Calculated properties

PBEsol+DMFT gives WVS3Te (P3m1) an electronic heat capacity coefficient γ of 28.680 mJ/(mol K²).
r2SCAN gives monoclinic Y6N3SeS2 (C2/m) an energy above hull of 31 meV/atom, a cohesive energy of 6.00 eV/atom, a states at Fermi level of 0.33 per eV per atom, an unenhanced Sommerfeld coefficient of 9.2 mJ/(mol K²) and a density of 5.49 g/cm³.
r2SCAN gives cubic TiMnIrGe (F-43m) an isochoric heat capacity (50 K) of 16.0 J/(mol K), an isochoric heat capacity (100 K) of 50.8 J/(mol K), an isochoric heat capacity (200 K) of 82.0 J/(mol K), an isochoric heat capacity (298 K) of 90.8 J/(mol K), an isochoric heat capacity (600 K) of 97.6 J/(mol K) and an isochoric heat capacity (1000 K) of 98.8 J/(mol K).
Experimentally, CoPdO2 (R-3m) has a Sommerfeld coefficient of 1.28 mJ/(mol K²). PBEsol+DMFT predicts that delafossite palladium cobaltate (CoPdO2) (R-3m) has an electronic heat capacity coefficient γ of 1.396 mJ/(mol K²).